Calculated properties

a hybrid's calculation of manganese's light (HSE06 ΔSCF on r²SCAN+U's structure, scaled to measurement) run on melilite-type Sr2ZnGe2O7 finished: photon energy of Mn(II) emission = 2.37 eV
a hybrid's calculation of manganese's light (HSE06 ΔSCF on r²SCAN+U's structure, scaled to measurement) run on Cs2CdP2O7 (Pnma, no. 62), ion: Mn2+ finished: photon energy of Mn(II) emission = 2.03 eV